DFT results

crystal  space group  measured  theory  result
calcium vanadium oxide Ca₂VO₄  I4̄2d, #122  -  DFT-HSE06  highest V on-site moment magnitude within atom-centered spheres 0.71 Bohr magnetons
cesium nickel bromide CsNiBr₄  C2/m, #12  -  DFT-HSE06  highest Ni on-site moment magnitude within atom-centered spheres 1.37 Bohr magnetons; highest Br on-site moment magnitude within atom-centered spheres 0.15 Bohr magnetons
Ta2VO6  P-31m  -  DFT-HSE06  highest V on-site moment magnitude within atom-centered spheres 2.33 Bohr magnetons
sodium iridium fluoride NaIrF₅  C2/c, #15  -  DFT-HSE06  highest Ir on-site moment magnitude within atom-centered spheres 0.52 Bohr magnetons
Ba₃MnSb₂O₉  P3̄m1, #164  Ba3MnSb2O9 (C2/c): ordered moment = 4.08 μB (for Mn, 2.3 K, powder neutron diffraction)  DFT-HSE06  highest Mn on-site moment magnitude within atom-centered spheres 4.22 Bohr magnetons
cesium sodium osmium oxide Cs₃NaOs₂O₉  P6₃/mmc, #194  -  DFT-HSE06  highest Os on-site moment magnitude within atom-centered spheres 0.36 Bohr magnetons; highest O on-site moment magnitude within atom-centered spheres 0.13 Bohr magnetons
rubidium thallium molybdenum bromide RbTlMoBr₆  P3̄1c, #163  -  DFT-HSE06  highest Mo on-site moment magnitude within atom-centered spheres 2.10 Bohr magnetons; highest Tl on-site moment magnitude within atom-centered spheres 0.21 Bohr magnetons
aluminum tungsten oxide AlWO₄  Cmmm, #65  -  DFT-HSE06  highest W on-site moment magnitude within atom-centered spheres 0.35 Bohr magnetons
calcium cerium titanium oxide Ca₃CeTi₄O₁₂  Pm, #6  -  DFT-HSE06  highest Ce on-site moment magnitude within atom-centered spheres 0.92 Bohr magnetons; highest Ti on-site moment magnitude within atom-centered spheres 0.18 Bohr magnetons
CaMn2O4  I41/a  CaMn2O4 (orthorhombic, Pbcm): ordered moment = 3.6 μB (for Mn, 4.2 K)  DFT-HSE06  highest Mn on-site moment magnitude within atom-centered spheres 3.31 Bohr magnetons
Ce2HCl3  C2/m  -  DFT-HSE06  highest Ce on-site moment magnitude within atom-centered spheres 1.09 Bohr magnetons
strontium gallium iridium oxide SrGaIrO₆  P312, #149  -  DFT-HSE06  highest Ir on-site moment magnitude within atom-centered spheres 0.72 Bohr magnetons; highest O on-site moment magnitude within atom-centered spheres 0.20 Bohr magnetons
Ta₃Se₂S₄  P3m1, #156  -  DFT-HSE06  highest Ta on-site moment magnitude within atom-centered spheres 0.44 Bohr magnetons
Rb2ZnMnF6  Fm-3m  -  DFT-HSE06  highest Mn on-site moment magnitude within atom-centered spheres 4.28 Bohr magnetons
Zn3MnFe8O16  P-4m2  -  DFT-HSE06  highest Fe on-site moment magnitude within atom-centered spheres 4.05 Bohr magnetons; highest Mn on-site moment magnitude within atom-centered spheres 3.95 Bohr magnetons; highest O on-site moment magnitude within atom-centered spheres 0.29 Bohr magnetons
Na3Ni2FeO6  C2/m  -  DFT-HSE06  highest Fe on-site moment magnitude within atom-centered spheres 4.01 Bohr magnetons; highest Ni on-site moment magnitude within atom-centered spheres 0.93 Bohr magnetons; highest O on-site moment magnitude within atom-centered spheres 0.24 Bohr magnetons
strontium titanium molybdenum oxide Sr₃Ti₂MoO₉  C2/m, #12  -  DFT-HSE06  highest Mo on-site moment magnitude within atom-centered spheres 0.96 Bohr magnetons
CeIrSiH  P4/nmm, #129  -  DFT-HSE06  highest Ce on-site moment magnitude within atom-centered spheres 0.94 Bohr magnetons
FrNiNbO2F4  C2  -  DFT-HSE06  highest Ni on-site moment magnitude within atom-centered spheres 1.75 Bohr magnetons
RbPbMnBr5  C2/c  -  DFT-HSE06  highest Mn on-site moment magnitude within atom-centered spheres 4.43 Bohr magnetons
calcium silver zinc fluoride CaAgZn₂F₈  I4̄m2, #119  -  DFT-HSE06  highest Ag on-site moment magnitude within atom-centered spheres 0.68 Bohr magnetons
BaBe2VF8  R-3  -  DFT-HSE06  highest V on-site moment magnitude within atom-centered spheres 2.31 Bohr magnetons
CrSO₄·5H₂O  P1̄, #2  -  DFT-HSE06  highest Cr on-site moment magnitude within atom-centered spheres 3.18 Bohr magnetons
MgCo₄(P₂O₇)₄  P1, #1  -  DFT-HSE06  highest Co on-site moment magnitude within atom-centered spheres 3.14 Bohr magnetons; highest O on-site moment magnitude within atom-centered spheres 0.12 Bohr magnetons
cobalt oxide CoO  R3̄m, #166  CoO (NaCl type): ordered moment = 3.8 μB (for Co, low temperature, type 2 structure, moment 11.5 deg from [001], neutron diffraction)  DFT-HSE06  highest Co on-site moment magnitude within atom-centered spheres 2.61 Bohr magnetons
BaV2O5  Pmmn  -  DFT-HSE06  highest V on-site moment magnitude within atom-centered spheres 0.71 Bohr magnetons
ZnFeO(PO₄)  Cc, #9  -  DFT-HSE06  highest Fe on-site moment magnitude within atom-centered spheres 3.96 Bohr magnetons
TlCdVCl6  C2/c  -  DFT-HSE06  highest V on-site moment magnitude within atom-centered spheres 1.75 Bohr magnetons
RhCu5Au4  P4/mmm  -  DFT-HSE06  highest Rh on-site moment magnitude within atom-centered spheres 0.87 Bohr magnetons
Ba4CrSn3O12  Im-3m  -  DFT-HSE06  highest Cr on-site moment magnitude within atom-centered spheres 1.76 Bohr magnetons
vanadium sulfide VS₃  P2₁/m, #11  -  DFT-HSE06  highest V on-site moment magnitude within atom-centered spheres 1.17 Bohr magnetons; highest S on-site moment magnitude within atom-centered spheres 0.24 Bohr magnetons
C₁₂H₂₀Ca₂CuN₆O₂₂  P1̄, #2  -  DFT-HSE06  highest Cu on-site moment magnitude within atom-centered spheres 0.75 Bohr magnetons